{"compound": "AgZn5", "space_group": "Amm2", "method": "DFT (r2SCAN)", "reflectance (λ = 450 nm) [%]": 78, "reflectance (λ = 550 nm) [%]": 73, "reflectance (λ = 633 nm) [%]": 70, "reflectance (λ = 650 nm) [%]": 70}
{"compound": "Fe15O16", "space_group": "P-1", "method": "r2SCAN+U", "atomic volume [Å³/atom]": 10.5}
{"compound": "SnTe", "space_group": "Pnma", "method": "r2SCAN+rVV10", "hole density-of-states effective mass [mₑ]": 0.49, "N_v at 300 K [cm^-3]": 8.7e+18, "energy separation ΔE to the next valence band [eV]": 0.26}
{"compound": "Y4Ir3Ag", "space_group": "P4/mmm", "method": "DFT (r2SCAN)", "11 component of the elastic stiffness tensor in Voigt notation [GPa]": 176, "12 component of the elastic stiffness tensor in Voigt notation [GPa]": 86.2, "13 component of the elastic stiffness tensor in Voigt notation [GPa]": 101, "33 component of the elastic stiffness tensor in Voigt notation [GPa]": 146, "44 component of the elastic stiffness tensor in Voigt notation [GPa]": 46.8, "66 component of the elastic stiffness tensor in Voigt notation [GPa]": 17.0}
{"compound": "monoclinic HfO2", "space_group": "P21/c", "system": "N_O-S_O associate", "method": "hybrid DFT (HSE06)", "remark": "N_O–S_O(+5) may not be converged; a level of N_O–S_O may be missing", "metastable trap level E_t − E_v (5+/4+) [eV]": 1.72, "metastable trap depth E_c − E_t (5+/4+) [eV]": 3.97}
{"compound": "TiMnCo2Ir2Ga2", "space_group": "P-4m2", "method": "r2SCAN + SOC", "orbital magnetic moment of titanium with spins along c [μ_B]": 0.000}
{"compound": "GeTe", "space_group": "Pmmn", "method": "r2SCAN+rVV10", "modulus of rigidity (G) [GPa]": 33.4, "E [GPa]": 76.5, "Poisson's coefficient ν": 0.15, "density ρ [g/cm3]": 6.22, "bulk modulus [GPa]": 33.2, "universal anisotropy index A^U": 1.6, "measured": "GeTe (R3m): shear modulus = 23.4 GPa (ultrasonic pulse-echo time of flight), density = 6.14 g/cm³, bulk modulus = 49.9 GPa; GeTe (rhombohedral, R3m): Young's modulus = 58.5 GPa (ceramic, 300 K, derived from ultrasonic sound velocities), Poisson's ratio = 0.25 (ceramic, 300 K, derived from ultrasonic sound velocities)"}
{"compound": "B4VW2", "space_group": "Immm", "method": "DFT (r2SCAN)", "orbital-resolved DOS at E_F for V 3d (eV⁻¹ per V atom)": 0.80, "orbital-resolved DOS at E_F for W 5d (eV⁻¹ per W atom)": 0.49, "orbital-resolved DOS at E_F for B 2p (eV⁻¹ per B atom)": 0.072}